Computed values

We ran r²SCAN on orthorhombic ScPt2Ge (Cmcm, orthorhombic) and found that its rigidity modulus is 62 GPa and its elastic modulus (E) is 166 GPa.
We ran r²SCAN on rock-salt TlI and found that its calculated direct gap E_g^dir is 2.47 eV. Experimentally, TlI (Cmcm) has a band gap of 2.87 eV (single crystal, 2 K, polarised reflectance).